Experimental results

## GdFe3 (rhombohedral, R-3m, hexagonal axes, 36 atoms per cell)
Experimental results
unit cell volume: 568.9 Å³, or 15.80 Å³ per atom

## Pu2Te4Cl2O11 (P-1, 38 atoms per cell, 100 K, diffraction)
Experimental results
unit cell volume: 686.7 Å³, or 18.07 Å³ per atom

## CHON2 (P21/c, Z = 16, 100 K, diffraction)
Experimental results
unit cell volume: 843 Å³, or 10.54 Å³ per atom

## MnGeO3 (Pbca, Z = 16, diffraction)
Experimental results
unit cell volume: 965.6 Å³, or 12.07 Å³ per atom

## LaB6 (cubic hexaboride, Pm-3m, 7 atoms per cell, 300 K, powder XRD)
Experimental results
unit cell volume: 71.84 Å³, or 10.26 Å³ per atom

## Al2SiO4F2 (Pnma, Z = 4, 293 K, diffraction)
Experimental results
unit cell volume: 344 Å³, or 9.55 Å³ per atom

## Mg2Sn (fluorite type, Fm-3m, Z = 4)
Experimental results
unit cell volume: 310.3 Å³, or 25.86 Å³ per atom

## YAlSi (Cmcm, 12 atoms per cell, diffraction)
Experimental results
unit cell volume: 234.8 Å³, or 19.57 Å³ per atom

## C5H4ON4 (C2/c, Z = 8, 123 K, diffraction)
Experimental results
unit cell volume: 1119 Å³, or 9.99 Å³ per atom

## PbMoO3 (Pm-3m, Z = 1, neutron powder diffraction at room temperature)
Experimental results
unit cell volume: 63.93 Å³, or 12.79 Å³ per atom

## BaTiO3 (tetragonal perovskite, P4mm, Z = 1, powder XRD)
Experimental results
unit cell volume: 64.61 Å³, or 12.92 Å³ per atom

## Er4Rh7Ge6 (U4Re7Si6 type, Im-3m, 34 atoms per cell)
Experimental results
unit cell volume: 571 Å³, or 16.79 Å³ per atom

## ThSi (Pnma, 8 atoms per cell, diffraction)
Experimental results
unit cell volume: 192.6 Å³, or 24.08 Å³ per atom

## Ni (Fm-3m, 4 atoms per cell, X-ray diffraction)
Experimental results
unit cell volume: 43.47 Å³, or 10.87 Å³ per atom

## Co2Hf (C15 Cu2Mg type, Fd-3m, 24 atoms per cell)
Experimental results
unit cell volume: 331.1 Å³, or 13.80 Å³ per atom

## C6H5ON2Br (P21/c, Z = 4, 293 K, diffraction)
Experimental results
unit cell volume: 711.6 Å³, or 11.86 Å³ per atom

## ZrAs (P63/mmc, 8 atoms per cell, diffraction)
Experimental results
unit cell volume: 161.2 Å³, or 20.16 Å³ per atom

## PrNb5O14 (Pmmn, 80 atoms per cell, diffraction)
Experimental results
unit cell volume: 972.8 Å³, or 12.16 Å³ per atom

## Cu (Fm-3m, 4 atoms per cell, 293 K, diffraction)
Experimental results
unit cell volume: 47.16 Å³, or 11.79 Å³ per atom

## NaH6C3NO4 (P21/c, Z = 4, 293 K, diffraction)
Experimental results
unit cell volume: 545 Å³, or 9.08 Å³ per atom

## PbSe (cubic, Fm-3m, 8 atoms per cell, 298 K)
Experimental results
unit cell volume: 229.2 Å³, or 28.65 Å³ per atom

## KTl (NaTl type, Fd-3m, 16 atoms per cell, metastable, at 1 bar after pressure release, mixed with orthorhombic phase, X-ray diffraction)
Experimental results
unit cell volume: 513.9 Å³, or 32.12 Å³ per atom

## ThPt (Cmcm, 8 atoms per cell)
Experimental results
unit cell volume: 192.6 Å³, or 24.08 Å³ per atom

## ZrC (Fm-3m, 8 atoms per cell)
Experimental results
unit cell volume: 103.8 Å³, or 12.98 Å³ per atom

## CdC6O2N10H6S (P-1, 52 atoms per cell, 293 K, diffraction)
Experimental results
unit cell volume: 644.5 Å³, or 12.39 Å³ per atom

## K2PtCl6 (Fm-3m, Z = 4, 100 K, diffraction)
Experimental results
unit cell volume: 905.1 Å³, or 25.14 Å³ per atom

## CsPrP4O12 (P21, Z = 2, diffraction)
Experimental results
unit cell volume: 571.3 Å³, or 15.87 Å³ per atom

## NiH12N2O12 (P-1, Z = 2, diffraction)
Experimental results
unit cell volume: 479.5 Å³, or 8.88 Å³ per atom

## AlSb (F-43m, Z = 4, single crystal, 300 K)
Experimental results
unit cell volume: 230.3 Å³, or 28.79 Å³ per atom

## NaLiZrSi6O15 (Cmce, 192 atoms per cell, diffraction)
Experimental results
unit cell volume: 2528 Å³, or 13.16 Å³ per atom

## ZnSe (F-43m, Z = 4, diffraction)
Experimental results
unit cell volume: 182.1 Å³, or 22.76 Å³ per atom

## CoAs3 (D0_2, Im-3, 32 atoms per cell)
Experimental results
unit cell volume: 553 Å³, or 17.28 Å³ per atom